Computed values

[r2SCAN+rVV10] tetragonal LiBO2: formation energy = -2.60 eV/atom [experimental value: LiBO2 (P21/c): formation enthalpy -246.7 kcal/mol (298 K)]
[r2SCAN+rVV10] stannite-type Cu2ZnGeS4: density = 4.46 g/cm³, energy above competing phases = -2 meV/atom, cohesive energy = 3.85 eV/atom [experimental value: density 4.354 g/cm³ (stannite, 300 K, X-ray)]
[PET-MAD-S 1.6 (machine-learned potential)] B2 MgAg (Pm-3m), +4.5% biaxial strain in the (001) plane: volume = 18.6 Å³/atom [experimental value: unstrained MgAg (Pm-3m): volume 18.00 Å³/atom (diffraction)]
[r2SCAN+U] VCl2 (C2/c): magnetic moment = 0.00 μB/atom
[DFT (r2SCAN)] Cu3Ir (Pm-3m): density of states within about 0.4 eV of the Fermi level = 0.657 states/eV per atom
[PBEsol+DMFT at 600 K, paramagnetic] monoclinic Li2FeO3 (C2/c), double counting: following, kelvin: 600: gap of the paramagnet by DMFT = 0.0 eV, paramagnet's largest lasting local moment along one axis by DMFT = 3.8 μB, largest instantaneous local moment along one axis by DMFT = 3.96 μB
[r2SCAN+D4] MoAsTe (P63/mmc): magnetic moment = 0.00 μB/atom
[DFT (r2SCAN)] rhombohedral Ra5Cl2F8 (R3m): volume = 22.9 Å³/atom
[r2SCAN+rVV10] LiPrBr2 (P63/mmc): volume = 24.1 Å³/atom
[r2SCAN+D3(BJ)-ATM] hexagonal SrGa2 (P6/mmm): formation energy = -0.61 eV/atom
[PET-MAD-S 1.6+D3(BJ) (machine-learned potential)] orthorhombic In2Te5 (Cmc2_1), 2D slab, 2-layer slab: cleavage energy = 0.32 J/m2
[LAK] ZnTe (F-43m), at 0.5 GPa: calculated band gap = 1.82 eV [experimental value: ZnTe (F-43m) at ambient pressure: band gap 2.3 eV (bulk)]
[Boltzmann equation in PET-MAD (on a structure that the potential relaxed and DFT didn't)] orthorhombic Ti3Ru2AgSb3 (Imm2), temperature: 300: free path beyond which half of the heat is carried at 300 K by the Boltzmann equation in a learned potential = 61.8 nm
[DFT (PBEsol)] cubic Li2CuPb (F-43m): density = 7.373 g/cm³, mean distance to the nearest neighbour = 2.751 Å, lattice constant a = 6.353 Å, mean distance from the Pb site to its 8 nearest neighbours = 2.751 Å
[SCAN] cubic Li3Au (Fm-3m), uniaxial strain ε = -3% along [001]: calculated band gap = 0.00 eV
[DFT (r2SCAN)] Ti3AlC (Pm-3m), -0.75% biaxial strain in the (001) plane: density = 4.240 g/cm³, mean distance to the nearest neighbour = 2.244 Å, shortest distance from Ti to its first shell of neighbours = 2.068 Å, longest distance from Ti to its first shell of neighbours = 2.090 Å, strain normal to the (001) plane = 0.334 %
[rev-vdW-DF2] trigonal Mo2SSeTe2 (P3m1): lattice constant a = 3.383 Å, lattice constant c = 13.28 Å
[PET-MAD-S 1.6 (machine-learned potential)] zinc-blende CdSe (F-43m), +0.8% (001) biaxial strain: energy relative to the unstrained cell = 0.512 meV/atom, mean in-plane stress, positive in tension = 0.343 GPa
[PET-MAD-S 1.6 (machine-learned potential)] trigonal TiHfCP (P3m1) (remark: without LO-TO splitting): highest zone-center phonon = 585 cm-1
[r2SCAN+D4, averaged at 300 K] monoclinic MoONCl (P2_1/m): mean hole mass = 3.63 mₑ
[SevenNet-0+D3(BJ) (machine-learned potential)] rhombohedral MoSeTe (R3m), +1.5% shear, axes [1-100] and [0001]: energy relative to the unstrained cell = 0.171 meV/atom, shear stress = 0.160 GPa
[r2SCAN+rVV10] orthorhombic ZrSnSe4 (Cmc2_1): formation energy = -0.96 eV/atom
[DFT (r2SCAN)] NaSmNiO4 (I4mm) (remark: 4f moments left out): magnetic moment = 0.00 μB/atom
[DFT (r2SCAN)] orthorhombic USi (Cmcm): magnetic moment = 0.00 μB/atom
[HSE06@PBE] bütschliite K2CaC2O6: calculated band gap = 6.54 eV
[vdW-DF-cx] 3R-NbSe2 (R3m): depth of a free layer's highest filled level below the vacuum's = 5.63 eV, step in the vacuum level across a free layer = 0.00 eV, calculated excess of a free layer's band gap over the crystal's = 0.00 eV, net moment of a free layer = 0 μB per nm², exfoliation energy = 27.7 meV/Å²
[hybrid DFT (HSE06)] rhombohedral IrB3S3 (R3m): calculated least direct gap = 3.13 eV
[r2SCAN+rVV10] rhombohedral Cs2CuGaCl6 (R3m): calculated least direct gap = 1.09 eV
[PET-OMAD-S (machine-learned potential)] cubic ordered SnSb0.75As0.25 (Pm-3m): elastic Debye temperature = 216.0 K
[PET-OMAD-S (machine-learned potential)] cubic LuTi3H8 (Pm-3m): bulk modulus = 100 GPa
[MACE-MPA-0 (machine-learned potential)] tetragonal TiTaCN (P4/mmm): volume = 10.3 Å³/atom
[DFT (PBEsol)] fluorite-type ScH2: elastic constant C44 = 82.48 GPa, Poisson's ratio (Hill average) = 0.234, longitudinal speed of sound in a polycrystal = 8.066 km/s, transverse speed of sound in a polycrystal = 4.753 km/s, elastic Debye temperature = 759.4 K